DFT results

[r²SCAN] tetragonal Pt2Si: volume V at T = 300 K = 15.58 Å³ per atom, mass density at 300 K = 14.86 g/cm³, static bulk modulus = 224 GPa, bulk modulus K at T = 0 K = 222 GPa, bulk modulus K at T = 300 K = 219 GPa, Cp at 300 K = 70.5 J/(mol K) [expt.: volume 15.49 Å³/atom (diffraction), density 16.268 g/cm³ (X-ray)]
[r²SCAN] SrAlSi (P-6m2): volume V at T = 300 K = 25.28 Å³ per atom, mass density at 300 K = 3.12 g/cm³, static bulk modulus = 52 GPa, bulk modulus K at T = 0 K = 51 GPa, bulk modulus K at T = 300 K = 50 GPa, Cp at 300 K = 70.2 J/(mol K)
[r2SCAN+rVV10] ordered Mg0.75Cd0.25Te (P-43m): volume V at T = 300 K = 33.86 Å³ per atom, mass density at 300 K = 4.26 g/cm³, static bulk modulus = 40 GPa, bulk modulus K at T = 0 K = 39 GPa, bulk modulus K at T = 300 K = 39 GPa, Cp at 300 K = 47.4 J/(mol K)
[r2SCAN+U] MnGa2O4 (Fd-3m): volume V at T = 300 K = 10.90 Å³ per atom, mass density at 300 K = 5.62 g/cm³, static bulk modulus = 187 GPa, bulk modulus K at T = 0 K = 181 GPa, bulk modulus K at T = 300 K = 179 GPa, Cp at 300 K = 135.1 J/(mol K)
[r2SCAN+rVV10] ordered W0.75Mo0.25Se2 (P-6m2): volume V at T = 300 K = 20.82 Å³ per atom, mass density at 300 K = 8.50 g/cm³, static bulk modulus = 39 GPa, bulk modulus K at T = 0 K = 38 GPa, bulk modulus K at T = 300 K = 36 GPa, Cp at 300 K = 69.3 J/(mol K)
[r²SCAN] MoSi2-type Ti2Pd: volume V at T = 300 K = 16.09 Å³ per atom, mass density at 300 K = 6.95 g/cm³, static bulk modulus = 150 GPa, bulk modulus K at T = 0 K = 148 GPa, bulk modulus K at T = 300 K = 144 GPa, Cp at 300 K = 72.0 J/(mol K) [expt.: volume 16.00 Å³/atom (diffraction)]
[r²SCAN] ordered ZnTe0.125Se0.875 (F-43m): volume V at T = 300 K = 23.66 Å³ per atom, mass density at 300 K = 5.28 g/cm³, static bulk modulus = 63 GPa, bulk modulus K at T = 0 K = 62 GPa, bulk modulus K at T = 300 K = 61 GPa, Cp at 300 K = 47.8 J/(mol K)
[r2SCAN+rVV10] Ga2TeS2 (I41md): volume V at T = 300 K = 25.60 Å³ per atom, mass density at 300 K = 4.30 g/cm³, static bulk modulus = 33 GPa, bulk modulus K at T = 0 K = 32 GPa, bulk modulus K at T = 300 K = 32 GPa, Cp at 300 K = 114.0 J/(mol K)